First-principles data

[r²SCAN+rVV10] Cr₂AlC(0001) on top of GaP(111)B (remark: this method failed a lab check: work of separation): interface separation energy = 3.60 J/m2
[r2SCAN] sodium copper tantalum sulfide NaCu₂TaS₄ [Ama2, orthorhombic]: 3d-projected electron count per Cu site in the occupied bands = 9.7, occupied Cu 3d band center relative to the valence band maximum = -2.04 eV, 5d-projected electron count per Ta site in the occupied bands = 3.9, 3p-projected electron count per S site in the occupied bands = 4.7, occupied S 3p band center relative to the valence band maximum = -3.15 eV
[r2SCAN] Mg-Ni-Au compound Mg₅NiAu₆ [Immm, orthorhombic]: imaginary part of the interband dielectric function at 3 eV = 6.1, imaginary part of the interband dielectric function at 5 eV = 2.8
[r2SCAN] cerium protactinium oxide Ce₄PaO₁₀ [I4/mmm, tetragonal]: net spin moment with SOC = 0.91 μB per formula unit
[r²SCAN+rVV10] C₇H₁₆F₃NO₃S [P1̄, triclinic]: bulk modulus B = 10 GPa
[PBEsol] actinium chromium oxide AcCrO₃ [Pm3̄m, cubic]: mass per unit volume = 9.20 g/cm3, signed distance to the hull of all other phases (positive above) = -156 meV atom⁻¹
[HSE06] strontium hafnium oxide SrHfO₃ [Imma, orthorhombic]: theoretical minimum direct band gap = 5.72 eV, theoretical electronic band gap E_g with SOC included = 5.62 eV, theoretical E_g^dir (with SOC) = 5.64 eV [measured: SrHfO3 (Pnma): band gap 6.1 eV (film, spectroscopic ellipsometry); SrHfO3 (cubic perovskite, Pm-3m): band gap 6.1 eV]
[r²SCAN+rVV10] Tl₄GeSiS₆ [P1, triclinic]: minimum Si–S interatomic distance = 2.09 Å, minimum Ge–S interatomic distance = 2.17 Å, minimum Tl–S interatomic distance = 2.96 Å